Simulation summary

At the r²SCAN level, In₃Ag₃Sc₂ (space group Pmmm) shows a hyperbolic window width of 0.00 eV and a mean interband ε″ (800–2500 nm) of 36.
According to WC, Hf₅Si₃ (space group P6₃/mcm) has a DOS within ~0.4 eV of EF of 0.469 states/eV per atom.
At the HSE06 + spin-orbit coupling level, hole-type charge carriers in post-aragonite strontium carbonate (space group Pmmn) shows a (PF/τ)_max (300 K) of 12 ×10¹⁰ W/(m K² s), a (PF/τ)_max (600 K) of 32 ×10¹⁰ W/(m K² s) and a (PF/τ)_max (900 K) of 47 ×10¹⁰ W/(m K² s).
At the r²SCAN level, AuLaAs (space group P3m1) shows a total DOS at the Fermi energy calculated with SOC of 0.50 per eV per atom.
According to r²SCAN, Cu₃AgS₃ (space group R3̄) has an ε2^inter(0.5 eV) of 41, an ε2^inter(0.75 eV) of 16, an ε2^inter(1 eV) of 10, an ε2^inter(1.25 eV) of 4.4, an ε2^inter(1.5 eV) of 2.2 and an ε2^inter(2 eV) of 0.54.
According to r²SCAN, Zn₂Co₂₁Mn₁₅ (space group P1̄) has a maximum local magnetic moment of 3.19 μB, a magnetisation μ0M of 2.11 T, a spin polarization ratio at the Fermi energy (absolute value) of 28 % and an energy by which FM order is favored over the best competing order of 14 meV per magnetic atom.
At the rVV10 level, a sheet of FeRhSe2 (space group P-4m2) (2 layers) shows a cleaving energy of 0.53 J/m^2.
According to r2SCAN+U, Sr2CoCmO6 (space group P-1) has a crystallographic density Dx of 7.10 g/cc, a net magnetisation of 0.00 μB per formula unit and a heat of formation with spin-orbit effects included of -2.548 eV per atom.
According to a learned potential, at 300 K with vibrations, on a structure that the potential relaxed and DFT didn't, CeBa₆O₈ (space group Fm3̄m) has a finite-temperature volume V at room temperature (MLIP, vibrations included) of 21.53 Å3/atom.
According to r²SCAN, PuNaK₂F₈ (space group I4/mmm) has a formation energy of -3.30 eV per atom.
At the r2SCAN+rVV10 level, GaScBa₂Se₅ (space group Cmc2₁) shows a modulus of the gallium nuclear quadrupole coupling e²Qq/h of 18.0 MHz and a Ga NQR frequency ν_NQR (highest line) of 9.45 MHz.
According to HSE, BaLiTe₂ (space group P4/nmm) has a calculated electronic band gap Eg with SOC included of 0.00 eV.
According to r2SCAN+rVV10 shifted to the HSE06 gap, C₁₅H₉Br₃N₂O₄S (space group P1̄) has an index of refraction at 589 nm along a principal axis tilted 37° from a of 1.71, a real part of the refractive index at 589 nm with the electric field 33° off the b axis of 1.94 and a n (λ = 589 nm, E at 31° to c) of 2.23.
According to r²SCAN, layered perovskite strontium pyroniobate (space group Cmc2₁) has a refractive index for light polarized along the a axis of 2.149, a n (E ∥ b) of 2.021 and a refractive index for polarisation parallel to the c-axis of 2.090. Experimentally, it has a refractive index of 2.16 (at 589 nm, middle principal value).
According to r2SCAN+rVV10, Na3Y2ScSe6 (space group C2/m) (at 600 K) has a 100 × F_cubic/F_harmonic at classical thermal displacements of 27, a four-phonon percentage of the total scattering rate of heat-carrying phonons of 18 and a percentage contribution of tunneling to thermal conductivity of 19.
At the r²SCAN level, a (111)-oriented surface of L12 ZnCu₃ (ZnCu3-terminated, with ZnCu3 beneath) shows a surface relaxation Δz of the outer Cu atoms (relative to the slab center, outward positive) of -0.05 Å and a surface relaxation Δz of the outer Zn atoms (relative to the slab center, outward positive) of 0.12 Å.
According to r²SCAN, Rh₅NiV₂ (space group I4/mmm) has a hyperbolic window width of 0.00 eV and a mean interband ε″ (800–2500 nm) of 74.
At the r²SCAN level, walstromite (Ca₂BaSi₃O₉) shows an energy above the hull (EAH) of 0.0 meV per atom, an atomization energy per atom of 6.33 eV per atom and a crystallographic density Dx of 3.71 g/cc. Experimentally, Ca2BaSi3O9 (P-1) has a density of 3.73 g/cm³ (walstromite, synthetic, X-ray cell).
At the DD-RSH-CAM level, a phosphorus atom occupying a germanium lattice site (P_Ge) in half-Heusler PtTiGe (remark: further charges may be stable) shows an ε(0/1+) − Ev of 1.38 eV and an Ec − ε(0/1+) of 0.02 eV.
According to r²SCAN, InTlNa₂O₄ (space group P2/m) has an energy above the hull (EAH) of 6 meV per atom, an atomization energy per atom of 3.79 eV per atom, a crystallographic density Dx of 6.90 g/cc and a heat of formation with spin-orbit effects included of -1.528 eV per atom.
At the r²SCAN level, SnPd₆Sr₂B (space group R3̄m) shows a bulk elastic modulus of 97 GPa.
At the GGA-PBEsol level, SrCuSeF (space group P4/nmm) shows an average volume per atom of 17.6 Å3/atom. In experiments on SrCuSeF (P4/nmm), the volume is 18.25 Å³/atom (diffraction).
At the r2SCAN+rVV10 level, Ba₄PIBr₂ (space group P2/m) shows a formation energy of -1.79 eV per atom.
According to r²SCAN, a silicon–carbon defect pair (Si_Ga–C_As) in gallium(III) arsenide has a minimum energy found with respect to the nearest pair for charge 0 and defect–defect distance 4.7 Å of 0.17 eV.